orthorhombic yttrium technetium silicide YTc4Si2 (Cmmm, no. 65) by a calculation of the electrons' pair interaction (RPA screening on LDA's bands, with Morel-Anderson retardation) -> renormalized Coulomb parameter μ* at a phonon frequency of 25 meV 0.13
hexagonal niobium selenide Nb5Se8 (P63/mmc, no. 194) by r2SCAN meta-GGA -> volume magnetization μ0M 0.062 T, spin polarization of the density of states at the Fermi level 22 %
tetragonal thallium telluride TlTe (I4/mcm, no. 140) by r²SCAN+rVV10 -> L* (CIELAB colour) 75, CIELAB a* (+ red, − green) 0.00, b* coordinate in CIELAB colour space -2, chroma in the CIE L*a*b* colour space 2
orthorhombic HgCu2SiO4 (Pmn21, no. 31) by HSE06 hybrid DFT -> computed Eg 0.23 eV
monoclinic BiCm3Ru4O14 (C2, no. 5) by r2SCAN meta-GGA -> M_tot 0.00 μB per formula unit
BaAgScS3 (Pnma) by r2SCAN meta-GGA -> elastic stiffness constant C11 91.4 GPa, elastic stiffness constant C12 33.8 GPa, elastic stiffness constant C13 32.0 GPa, elastic stiffness constant C22 113 GPa, elastic stiffness constant C23 39.6 GPa, elastic stiffness constant C33 98.8 GPa
Ca2RhGa3 (P63/mmc) by r2SCAN meta-GGA (remark: metallic, and in good metals electrons carry most of the heat) -> ratio of bulk to shear moduli (K/G) 1.52, speed of sound (longitudinal) 5.02 km s⁻¹, shear wave velocity 2.98 km s⁻¹, average acoustic velocity 3.30 km s⁻¹, TD 368 K, κ_min 0.86 W/mK
AgBS2 (I-42d) by DFT (PBEsol) -> enthalpy of formation -0.30 eV atom⁻¹
tetragonal LaCdGa2Al intermetallic (I-4m2, no. 119) by r2SCAN meta-GGA -> volume per atom 21.4 Å³ per atom
cubic Ba2Sr6IrPt intermetallic (Fm-3m, no. 225) by r2SCAN meta-GGA -> barium 5p occupation number per atom 6.0, normalized first moment of the occupied Ba 5p projected density of states about EF -14.90 eV, iridium 5d occupation number per atom 8.9, normalized first moment of the occupied Ir 5d projected density of states about EF -1.50 eV, platinum 5d occupation number per atom 9.6, normalized first moment of the occupied Pt 5d projected density of states about EF -2.63 eV
orthorhombic LiSbS2 (Pnma, no. 62), at 3 gigapascals by HSE06 hybrid DFT -> computed smallest direct gap 2.448 eV, median photon energy of the optical transitions 5.282 eV
TiAlCl6 (R-3) by MACE-MPA-0 (machine-learned potential) -> C44 32.14 GPa, maximum zone-centre vibrational frequency of the computational cell 308.7 cm⁻¹, Hill-averaged Poisson ratio 0.167, longitudinal wave speed cL in a polycrystal 4.891 km s⁻¹, speed of sound (shear waves, polycrystal) 3.093 km s⁻¹, Debye temperature from elastic constants 358.3 K
orthorhombic niobium ruthenium boride NbRuB2 (Pmc21, no. 26) by DFT (PBEsol) -> bulk modulus K 285 GPa
triclinic C12H30N4O4 (P-1, no. 2) by HSE06 hybrid DFT -> computed smallest direct band-gap energy Eg,dir 7.15 eV, computed band-gap energy (incl. SOC) 7.08 eV
orthorhombic neodymium nickel carbide NdNiC2 (Amm2, no. 38), (111) surface plane, C termination above C and Nd by r2SCAN meta-GGA -> vacuum work function 3.12 eV
monoclinic CdCu2SiTeSe3 (Cm, no. 8), temperature: 300, grain: 1 by r²SCAN+rVV10 -> lattice thermal conductivity κL in the c direction at 300 K from the phonon BTE with the r2SCAN functional 3.10 W/mK
rhombohedral potassium actinium telluride KAcTe2 (R-3m, no. 166), Sb substitutional on Te by the study of a defect (r²SCAN+rVV10, against HSE06's band edges) -> defect formation energy (DFE) with EF at the center of the band gap, under defect-favoring growth conditions 1.05 eV
orthorhombic PbKPS4 (Pnma, no. 62) by r²SCAN+rVV10 -> bulk modulus K 24 GPa
Fe6Al3VSi2 (Cmmm) by DFT (PBEsol) -> bulk modulus K 230 GPa
monoclinic Ni3PdCu intermetallic (C2/m, no. 12) by r2SCAN meta-GGA -> magnitude of the Cu quadrupole coupling constant 2.86 MHz, highest-frequency Cu NQR line 1.53 MHz
hexagonal ScPdSn intermetallic (P-62m, no. 189) by r2SCAN meta-GGA -> ħω_p (intraband, unscreened) 3.53 eV, minimum principal-axis bare plasma energy ħω_p,min 2.87 eV, lowest bulk plasmon energy 14.39 eV, solar energy absorption of an opaque layer 49 %, visible transmittance T_vis at a film thickness of 10 nm 27 %, spectral width of the hyperbolic regime 0.00 eV
rhombohedral Sc8P3Te4Se (R-3m, no. 166) by r2SCAN meta-GGA -> shear modulus μ 54.3 GPa, tensile modulus 133 GPa, Poisson's ratio 0.23, calculated density 4.88 g/cm³, K 81.0 GPa, universal anisotropy 0.38
Ca2MgPt4Al3 (P-4m2) by r2SCAN meta-GGA -> enthalpy of formation -1.04 eV atom⁻¹
a-Al2O3 with a largely disordered AlZr overlayer by r²SCAN with HSE06 band edges (remark: a learned potential made the glass; doubtful) -> Schottky barrier to the valence band 4.648 eV
FeAuTe4 (C2/m) by r²SCAN+rVV10 -> volume magnetization μ0M 0.20 T, spin polarization of the density of states at the Fermi level 13 %
SrHI3O9 (P21/c) by r²SCAN0 -> computed smallest direct band-gap energy Eg,dir 5.83 eV
CdI2-type HfSe2 by r²SCAN+rVV10 -> vdW-corrected r2SCAN phonon thermal conductivity κph in the direction of best heat conduction at 300 K 11.4 W/mK
trigonal Sc2O2S (P-3m1, no. 164) by HSE06 hybrid DFT -> electron band mass 0.74 m_e
Y3Ir2Ga2 (Pbcm) by r2SCAN meta-GGA -> computed band-gap energy (incl. SOC) 0.00 eV
monoclinic Sr2MnB2O6 (C2/m, no. 12) by r²SCAN+U -> volume dependence of the magnetic moment, ∂ln m/∂ln V 0.03, K 103 GPa
I41/amd YSi2(001) on Cmcm Sr3Sn2O7(100) by r²SCAN+rVV10 with HSE06 band edges (remark: this method failed a lab check: a barrier's change between two metals on one substrate) -> Schottky barrier to the conduction band -0.0371 eV, Schottky barrier to the valence band 4.17 eV
monoclinic ruthenium oxide RuO2 (C2/m, no. 12), (110) surface plane, 9.0-Å-thick slab by HSE03 -> computed Eg 0.00 eV; vs experiment: bulk RuO2 (P42/mnm): band gap 0 eV (a metal, no gap)